Calculated properties

[r²SCAN] LaBeSi3 (space group I4mm): volume = 17.5 Å³/atom
[r2SCAN+rVV10] K4NiPdC4 (space group P-3m1): volume = 22.6 Å³/atom
[r2SCAN+rVV10] Hf4ON4 (space group Cm): volume = 12.5 Å³/atom
[r²SCAN] RaThBr6 (space group C2/c): volume = 40.0 Å³/atom
[GGA-PBE] wurtzite magnesium telluride: volume = 34.5 Å³/atom; vs experiment: volume 32.42 Å³/atom (diffraction)
[r²SCAN] Ba3SnN (space group P6_3/mmc): volume = 34.6 Å³/atom
[r²SCAN] tetragonal lanthanum oxyfluoride: volume = 16.1 Å³/atom; vs experiment: volume 16.32 Å³/atom (diffraction)
[GGA-PBEsol] CaMg2As2 (space group P-3m1): volume = 23.0 Å³/atom; vs experiment: volume 23.26 Å³/atom (diffraction)
[MACE-MPA-0 (machine-learned potential)] Pb2FeBiO6 (space group Fm-3m) (remark: not the ground state): volume = 14.1 Å³/atom
[r2SCAN+rVV10] NbF4 (space group Immm): volume = 13.4 Å³/atom
[LDA] AlB2P2As (space group I-4m2): volume = 14.6 Å³/atom
[r2SCAN+rVV10] TiP2S7 (space group C2): volume = 25.0 Å³/atom
[GGA-PBEsol] Ni3Zn3GaBi (space group Amm2): volume = 14.5 Å³/atom
[r²SCAN] Li5Zn2P3 (space group P3m1): volume = 14.5 Å³/atom
[PET-OMat-S (machine-learned potential)] ZnPt (space group P-6m2): volume = 15.0 Å³/atom; vs experiment: ZnPt (P4/mmm): volume 14.40 Å³/atom (diffraction)
[r2SCAN+rVV10] Li4CaS3 (space group P-43m): volume = 21.6 Å³/atom